## tetragonal HfRh2Pd in P4/mmm
GGA-PBEsol results
formation energy: -0.75 eV/atom

## a-Co0.59Ta0.11B0.3
r²SCAN results
remark: a learned potential made the glass
constant-volume specific heat (harmonic approximation, 100 K): 0.175 kJ/(kg K)
constant-volume specific heat (harmonic approximation, 150 K): 0.251 kJ/(kg K)
constant-volume specific heat (harmonic approximation, 200 K): 0.301 kJ/(kg K)
constant-volume specific heat (harmonic approximation, 250 K): 0.334 kJ/(kg K)
constant-volume specific heat (harmonic approximation, 300 K): 0.357 kJ/(kg K)
constant-volume specific heat (harmonic approximation, 400 K): 0.385 kJ/(kg K)

## rhombohedral (NH4)4Rh(NO3)Cl6 in R32
r2SCAN+rVV10 shifted to the HSE06 gap results
index of refraction at 589 nm for light polarized perpendicular to the c-axis: 1.85
nc(589 nm): 1.79

## Ca2Bi2O2S3 in C2/m, at 300 K
r²SCAN results
median vg (heat carriers, lowest-κ direction): 1.5 km s⁻¹
κ-weighted median phonon lifetime for transport along the least conductive direction: 11 ps

## cubic Ti2Cu3NiAl2 in Pn-3m
GGA-PBEsol results
calculated bandgap energy: 0.00 eV

## LiTl2MnCl5 in Cmc21
r2SCAN+U+rVV10 results
total magnetic moment per atom: 0.00 Bohr magnetons per atom

## Na2TcF7 in C2/c
r²SCAN results
total magnetic moment per atom: 0.00 Bohr magnetons per atom

## tetragonal CaLaBi in I4/mmm
r2SCAN+rVV10 results
remark: metallic, and in good metals electrons carry most of the heat
B/G: 1.40
longitudinal acoustic velocity: 3.39 km s⁻¹
shear sound velocity: 2.05 km s⁻¹
average sound speed v_avg: 2.27 km s⁻¹
Debye temp.: 211 K
minimum lattice thermal conductivity: 0.41 W/m·K

## YAgSe2 in P212121, electrons
HSE06 with spin–orbit coupling results
(PF/τ)_max (300 K): 10 ×10¹⁰ W/(m K² s)
(PF/τ)_max (600 K): 25 ×10¹⁰ W/(m K² s)
(PF/τ)_max (900 K): 43 ×10¹⁰ W/(m K² s)

## K2S2 in P-62m, at 300 K
r2SCAN+rVV10 results
wavenumber below which modes carry 50% of the heat in a polycrystal with 100 nm grains: 62 cm⁻¹
wavenumber below which modes carry 90% of the heat in a polycrystal with 100 nm grains: 122 cm⁻¹

## L12-ordered Fe3Pt
LDA results
a: 3.560 Å
experiment: a = 3.75 Å (L12 cubic, 300 K)

## tetragonal Ti2TaFe3 in P4/mmm
r2SCAN with spin–orbit coupling results
MAE density: 2.70 MJ/m³
magnetocrystalline energy: 0.46 meV per magnetic atom